Computed values

DFT (r2SCAN) gives tetragonal GaPt2Zn [P4/mmm] a computed band gap of 0.0 eV.

a hybrid's calculation of manganese's light (HSE06 ΔSCF on r2SCAN+U's structure, scaled to measurement) gives K2ZnP2O6 [P-421m] an Eem(Mn²⁺) of 2.13 eV.

r2SCAN+U predicts that triclinic FeO3V [P-1] has a computed band gap of 1.1 eV.

DFT (r2SCAN) gives delafossite AlCuO2 [R-3m] a mass per unit volume of 5.14 g/cc, a formation energy with respect to competing phases of -30 meV/atom and a cohesive energy Ec of 5.58 eV atom⁻¹. Experimentally, it has a density of 5.104 g/cm³ (rhombohedral, X-ray).

DFT (r2SCAN) predicts that tetragonal O4RuSr [I4_1/a] has a magnetic moment per atom of 0.0 μ_B/atom.

r2SCAN+U predicts that tetragonal Nb2NiO6 [P4_2/mnm] has a maximum local moment m_max of 1.70 Bohr magnetons, a saturation magnetization of 0.00 T and an energy by which FM order is favored over the best competing order of -4.2 meV per magnetic atom.

DFT (PBEsol) predicts that tetragonal BrCdCl2Rb [P4/mbm] has a mass per unit volume of 4.09 g/cc.

VASP (PBEsol with hybrid band edges) gives GaSb:Zn ([Zn] = 10^20.25 cm⁻³, growth temperature 700 °C, anion share 0.8) a log₁₀ of the free-hole density nh in cm⁻³ of 20.25, an acceptor ionization energy EA of 0.0107 eV and a supersaturation expressed as a chemical potential difference of -0.122 eV.

r2SCAN+U predicts that CoMnFeOsO6 [R3] has a mass per unit volume of 7.12 g/cc and a formation energy with respect to competing phases of 46 meV/atom.

r2SCAN+D4 predicts that rhombohedral C3Cl3N3O3 [R-3c] has a mass per unit volume of 1.94 g/cc and a formation energy with respect to competing phases of 315 meV/atom.

DFT (PBEsol) predicts that tetragonal Cu2TaTi [P4/mmm] (in the unit cell of TiTaRu2) has a lowest Γ-point phonon frequency excluding acoustic modes (imaginary reported as negative) of 110.6 1/cm.

DFT (r2SCAN) predicts that tetragonal PtS (treated as non-magnetic) has a computed band gap of 0.8 eV. In the lab, PtS (P42/mmc) shows an optical gap of 0.8 eV (300 K, direct).

r2SCAN+rVV10 gives orthorhombic I3KPd [Cmmm] a mass per unit volume of 4.05 g/cc, a formation energy with respect to competing phases of 141 meV/atom and a cohesive energy Ec of 2.64 eV atom⁻¹.

r2SCAN+rVV10 predicts that 2H-NbSe2 [P6_3/mmc] (remark: the magnetic order is undecided) has a maximum local moment m_max of 0.52 Bohr magnetons, a saturation magnetization of 0.15 T, an unsigned degree of spin polarisation at EF of 62 % and an energy by which FM order is favored over the best competing order of 2 meV per magnetic atom.

DFT (PBEsol) predicts that cubic Mg2O4Si [Fd-3m] has a lowest Γ-point phonon frequency excluding acoustic modes (imaginary reported as negative) of 201.9 1/cm, a lattice thermal conductivity at 300 K, averaged over x, y and z of 31.19 W m-1 K-1 and a directionally averaged lattice thermal conductivity at 300 K without isotope scattering of 32.11 W m-1 K-1. In experiments on Mg2O4Si (forsterite, Pnma), the thermal conductivity is 5.15 W/(m K) (295 K).

PET-OMAD-S (machine-learned potential) predicts that cubic LiNaS [F-43m] has a GH of 11.57 GPa, a VRH Young's modulus of 31.87 GPa, a highest zone-center phonon frequency of the computed cell of 350.7 1/cm, a Li2S–Na2S mixing energy (Fm-3m endmembers as reference) of 74.32 meV/atom, a ν (Hill average) of 0.378 and a longitudinal acoustic velocity (polycrystalline average) of 5.766 km s⁻¹.

DFT (r2SCAN) predicts that hexagonal F3NaSn [P6_3mc] has a formation energy per atom of -2.6 eV atom⁻¹.

PET-OMat-S+D3(BJ) (machine-learned potential) gives 2H-SnS2 [P-3m1] (at 1.5 GPa) (remark: without LO-TO splitting) a highest phonon wavenumber at q = 0 (without LO–TO splitting) of 336 1/cm. Experimentally, SnS2 (P-3m1) at ambient pressure has a highest zone-centre phonon of 339 cm⁻¹ (single crystal, room-temperature far-infrared reflectivity).

DFT (r2SCAN) gives hexagonal BrCLa2 [P6_3/mmc] an RMS Fermi velocity vF,rms of 4.54 10⁵ m/s and a middle plasma frequency divided by the lowest of 7.4.

VASP (tuned hybrid, single points) gives a hole carrier in the corundum phase of Al2O3 with applied lattice strains of −2.5% and −2% an EST of 0.650 eV, an activation barrier for site-to-site hopping of 0.267 eV and an optical depth of the localised level of 2.57 eV.

DFT (PBEsol) gives rhombohedral BSc2 [R-3m] (wavelength: 633, thickness: 10) a smallest principal plasma frequency ħω_p of 1.69 eV, a plasma frequency anisotropy ωp,mid/ωp,max along the principal axes of 1, a reflectance R at λ = 633 nm of 66 %, a plasmonic figure of merit −ε′/ε″ at 633 nm of 0.82, a CIELAB lightness of 79 and an a* (CIE 1976 L*a*b*) of 4.

MS2 gives α-Ge (P = 4.5 GPa) a computed band gap of 0.6 eV.

DFT (r2SCAN) gives hexagonal BN [P6_3/mmc] a mass per unit volume of 2.21 g/cc, a formation energy with respect to competing phases of -1241 meV/atom and a cohesive energy Ec of 6.87 eV atom⁻¹. In experiments on it, the density is 2.29 g/cm³ (hexagonal) and the cohesive energy is 6.6 eV per atom (hexagonal).

r2SCAN+rVV10 predicts that UO2F2 [R-3m] has a mass per unit volume of 6.67 g/cc, a formation energy with respect to competing phases of -96 meV/atom and a cohesive energy Ec of 6.16 eV atom⁻¹. Experiment gives it a density of 6.37 g/cm³ (calculated from X-ray cell, X-ray diffraction).

r2SCAN+rVV10 predicts that Mg4S3Br2 [P-3m1] has a volume of 20 Å3/atom.

DFT (PBE) predicts that cubic AlRh2Si [Fm-3m] has a magnetic moment per atom of 0.0 μ_B/atom.

DFT (r2SCAN) predicts that NbTaMo2 [Fm-3m] (on the lattice of NbWMo2) has an electrical resistivity at 300 K of 4 uOhm cm.

DFT (r2SCAN) gives orthorhombic Li7SiZn2 [Imma] (treated as non-magnetic) a mass per unit volume of 2.09 g/cc, a cohesive energy Ec of 1.97 eV atom⁻¹ and a Fermi-level density of states of 0.255 per eV per atom.

DFT (r2SCAN) predicts that hexagonal AgCo [P-6m2] has a DOS within ~0.2 eV of EF of 0.472 states/eV per atom, a Fermi-surface average of vF of 5.732 10⁵ m/s, a spin polarisation of the electronic states near the Fermi level of -47.29 % and a largest local spin magnetic moment μ_spin of 1.980 Bohr magnetons.

DFT (PBEsol) predicts that rhombohedral GaInO3 [R3c] has a computed smallest valence-to-conduction band gap at the same k-point of 1.434 eV. Measurements on GaInO3 (β-Ga2O3 type, C2/m) find a band gap of 3.3 eV (approximate).

r2SCAN+rVV10 predicts that monoclinic Br6Hg2Sn [C2/m] has a mass per unit volume of 5.77 g/cc, a formation energy with respect to competing phases of 51 meV/atom and a cohesive energy Ec of 2.13 eV atom⁻¹.

hybrid DFT (HSE06) gives tetragonal HfO4Sn [P-4m2] a magnetic moment per atom of 0.0 μ_B/atom.